Within r2SCAN+rVV10, RbLiLaBr5 (C2/c) is found to have a ΔH_f of -2.02 eV per atom.

Hf₂TiNi₄As₄ (Pm) was studied in r2SCAN, where its average atomic basin volume of hafnium from Bader analysis equals 13.2 Å³, its average atomic basin volume of titanium from Bader analysis equals 10.2 Å³, its average atomic basin volume of nickel from Bader analysis equals 12.8 Å³ and its average atomic basin volume of arsenic from Bader analysis equals 20.1 Å³.

Within HSE06, monoclinic ZrO2 (P21/c) is found to have a computed direct band gap of 5.28 eV. Experiment gives it a smallest direct gap of 5.3 eV (monoclinic, electron energy loss spectroscopy).

the (100) YCoC surface (P4₂/mmc) (Y₂C termination above Co₂C) was studied in r2SCAN, where its work function φ equals 3.37 eV.

Within r2SCAN, the (110) ReAl₁₂ surface (Im3̄) (half a plane of Al termination above 2 Al and 2 Al) is found to have a work function φ of 4.13 eV.

CaMn2(P2O7)2 (P1) was studied in r2SCAN+U and HSE06, where its static k value equals 7.5.

Fe2Pt8In (C2/m) was studied in r2SCAN, where its magnitude of m_s(Fe) with SOC equals 3.44 μB and its net spin moment with SOC equals 8.40 μB per formula unit.

Li₂BaSnSe₄ (I4̄2m) was studied in r2SCAN+rVV10, where its computed smallest direct gap including spin–orbit coupling (SOC) equals 2.05 eV. Experimentally, it has a band gap of 2.18 eV (tetragonal).

Bi₂IrO₆ (Pc) was studied in HSE06, where its maximum absolute site-projected moment within Ir spheres equals 1.00 μB and its maximum absolute site-projected moment within O spheres equals 0.32 μB.

Within LDA, calcite-type cadmium carbonate is found to have an atomic volume of 10.9 Å3/atom. When it is measured, the volume is 11.39 Å³/atom (diffraction).

Cu₂C₅NH₄SBr (Pc) was studied in r2SCAN, where its Fröhlich α (electrons) equals 2.00, its electron polaron binding energy equals 36 meV, its conduction-band polaron mass equals 3.4 mₑ, its α_h equals 1.47 and its polaron binding energy for holes equals 28 meV.

Within r2SCAN+rVV10, RbPSeS₂ (Immm) is found to have a DOS effective mass m_d* of the conduction band of 2.3 mₑ, a CB effective density of states at 300 K of 8.5e+19 cm⁻³, an energy offset of the second conduction band from the first of 0.66 eV, a hole mass of 1.3 mₑ, a m_h* (DOS) of 3.1 mₑ and a N_v at 300 K of 1.4e+20 cm⁻³.